DFT results

formula	space group	system	method	result	measured
Ca2TiNbO6	P21/m	-	hybrid DFT (HSE06)	theoretical E_g^dir 1.21 eV	-
Fr3WF8	I-42m	-	hybrid DFT (HSE06)	theoretical E_g^dir 3.64 eV	-
Li2SnSe3·7H2O	P-1, triclinic	-	hybrid DFT (HSE06)	theoretical E_g^dir 3.06 eV; theoretical band gap with SOC 2.96 eV; theoretical direct gap E_g,dir with spin-orbit coupling included 3.03 eV	-
K2PdPo2	Immm	-	hybrid DFT (HSE06)	theoretical E_g^dir 1.49 eV; theoretical band gap with SOC 0.00 eV	-
Rb2PuHCl6	P-1, triclinic	-	hybrid DFT (HSE06)	theoretical E_g^dir 3.70 eV	-
ZrMoO5	Pnma, orthorhombic	-	r2SCANh	theoretical E_g^dir 3.65 eV; theoretical band gap with SOC 3.65 eV; ρ_calc 4.06 g cm⁻³; energy above the convex hull of competing phases 86 meV atom⁻¹	-
Pa3IBr7	P3m1, trigonal	-	hybrid DFT (HSE06)	theoretical E_g^dir 0.98 eV	-
VOCl	Pmmn, orthorhombic	-	HSE06+D3	theoretical E_g^dir 3.08 eV	band gap 2.1 eV
UO(AsO4)	C2/c, monoclinic	-	hybrid DFT (HSE06)	theoretical E_g^dir 3.75 eV	-
Mn3Cl7F	Cm, monoclinic	-	hybrid DFT (HSE06)	theoretical E_g^dir 1.23 eV	-
Na2SrCeF8	I-4m2, tetragonal	-	hybrid DFT (HSE06)	theoretical E_g^dir 4.76 eV; theoretical band gap with SOC 4.60 eV; theoretical direct gap E_g,dir with spin-orbit coupling included 4.61 eV	-
Ra2AcRuO6	C2/m, monoclinic	-	hybrid DFT (HSE06)	theoretical E_g^dir 2.59 eV	-
In4Sn3O12	P-1, triclinic	-	hybrid DFT (HSE06)	theoretical E_g^dir 2.86 eV; theoretical band gap with SOC 2.83 eV; ρ_calc 7.27 g cm⁻³; energy above the convex hull of competing phases 46 meV atom⁻¹	In4Sn3O12 (alloy, R-3): optical gap 3.8 eV (film, UV absorption edge); In4Sn3O12 (rhombohedral, R-3): density 7.303 g/cm³ (calculated X-ray density, X-ray diffraction)
RbPb2Br5	I4/mcm, tetragonal	r2SCAN+rVV10 optimized structure	evGW0	theoretical E_g^dir 5.02 eV	optical gap 3.51 eV (tetragonal layered, powder, optical absorption spectroscopy)
AcHgIO6	P312	-	hybrid DFT (HSE06)	theoretical E_g^dir 3.22 eV; theoretical band gap with SOC 3.05 eV; theoretical direct gap E_g,dir with spin-orbit coupling included 3.15 eV	-
Ba3Mg2Bi4	C2/m	-	hybrid DFT (HSE06)	theoretical E_g^dir 0.21 eV	-
CaTe2	I4/mcm, tetragonal	-	hybrid DFT (HSE06)	theoretical E_g^dir 1.89 eV; theoretical band gap with SOC 0.59 eV; theoretical direct gap E_g,dir with spin-orbit coupling included 1.76 eV	-
Sr2VO4F	P2_1/c, monoclinic	-	DFT (r2SCAN)	theoretical E_g^dir 4.25 eV	-
LaTeO4F	C2/m, monoclinic	-	hybrid DFT (HSE06)	theoretical E_g^dir 5.05 eV; theoretical band gap with SOC 5.06 eV; theoretical direct gap E_g,dir with spin-orbit coupling included 5.06 eV	-
Co3(PO4)4	P2_1/c, monoclinic	-	hybrid DFT (HSE06)	theoretical E_g^dir 0.90 eV	-
Tl4PdI6	P4/mnc, tetragonal	-	hybrid DFT (HSE06)	theoretical E_g^dir 1.42 eV	-
La8Ga2Ti2O19	Pm, monoclinic	-	hybrid DFT (HSE06)	theoretical E_g^dir 4.19 eV; theoretical band gap with SOC 3.95 eV	-
Sr3Al2N4	Pnna	-	hybrid DFT (HSE06)	theoretical E_g^dir 3.12 eV; theoretical band gap with SOC 3.05 eV; ρ_calc 4.41 g cm⁻³; energy above the convex hull of competing phases -29 meV atom⁻¹	Sr3Al2N4 (orthorhombic): density 4.38 g/cm³ (single crystal, calculated from lattice parameters)
NbI5	P-1	on the r2SCAN+rVV10 structure	QSGW	theoretical E_g^dir 1.79 eV	-
Rb2CaUS4	P2/m	-	hybrid DFT (HSE06)	theoretical E_g^dir 2.62 eV	-
SrFeOS	P21/m	-	DFT (r2SCAN)	theoretical E_g^dir 1.17 eV	-
RbTlPuSe3	P2_1/m, monoclinic	-	hybrid DFT (HSE06)	theoretical E_g^dir 0.91 eV	-
V2O5	Pnma, orthorhombic	-	GW (G0W0@r2SCAN)	theoretical E_g^dir 3.85 eV; QP renormalization factor Z_VBM 0.72; QP renormalization factor Z_CBM 0.72	V2O5 (Pmmn): smallest direct gap 2.3 eV (powder, diffuse reflectance)
C7H6ClN5Zn	P2_1/c, monoclinic	-	r2SCAN+rVV10	theoretical E_g^dir 4.26 eV	-
LaAgSe2	P21/c	-	hybrid DFT (HSE06)	theoretical E_g^dir 1.75 eV; theoretical band gap with SOC 1.70 eV	-
Li5AlF8	P6_3mc, hexagonal	-	hybrid DFT (HSE06)	theoretical E_g^dir 10.30 eV	-
Fe3V2P6O24Te	P1, triclinic	-	hybrid DFT (HSE06)	theoretical E_g^dir 0.65 eV; theoretical band gap with SOC 0.65 eV	-